Computed values

Within vdW-DF2, ilmenite NiTiO₃ in R-3 (+2% uniaxial strain along [0001], other dimensions held) is found to have a maximum local spin moment of 1.540 μB. Measurements on unstrained NiTiO3 (R-3) find an ordered moment of 2.3 μB (for Ni, neutron diffraction).

C₈H₂₀AsLiO₄ in C2/c (at 6 GPa) was studied in PBEsol+D3(BJ), where its maximum local spin moment equals 0.723 μB.

EuCuSF in P4/nmm (-1% uniaxial strain along [001]) was studied in PBEsol, where its maximum local spin moment equals 6.614 μB, its strain energy per atom equals 0.432 meV atom⁻¹ and its longitudinal stress in uniaxial tension (+) or compression (−) equals -0.764 GPa.

Within r2SCAN, Rb₂VCl₃F in Immm (+2.4% uniaxial strain along [001], other dimensions held) (remark: not the ground state) is found to have a maximum local spin moment of 2.413 μB, a strain energy per atom of 2.078 meV atom⁻¹ and a longitudinal stress in uniaxial tension (+) or compression (−) of 1.028 GPa.

Within PBE+U, NaYV₃O₈ in P3m1 is found to have a maximum local spin moment of 1.040 μB.

CuCrO₂ in Cmcm (+1.5% uniaxial strain along [100]) was studied in LDA, where its maximum local spin moment equals 2.857 μB. When CuCrO2 (R-3m) is measured, the ordered moment is 2.8 μB (for Cr, give or take 0.2, the largest moment of an elliptical helix, at 5 K, by neutron diffraction, on a single crystal).

RuRhCoAl in P3m1 was studied in HSE06, where its maximum local spin moment equals 2.342 μB.

MnSbO₂I in P2₁/m (on the lattice of CdSbO2I) was studied in r2SCAN, where its maximum local spin moment equals 4.420 μB.

Within HSE06, Cr2Se2ClI in Pmm2 is found to have a maximum local spin moment of 3.137 μB.

Within CAM-B3LYP, MgV₂O₄ in I4₁/amd (at 5 GPa) is found to have a maximum local spin moment of 1.800 μB. In the lab, MgV2O4 (I41/amd) at ambient pressure shows an ordered moment of 0.7 μB (for V, neutron diffraction).

Mo substituting for Ca in CaAl2O4 in P21/m (1 in 4) was studied in HSE06 (remark: doubtful), where its maximum local spin moment equals 2.442 μB.

EuHfS₃ in Pnma was studied in r2SCAN, where its maximum local spin moment equals 6.796 μB.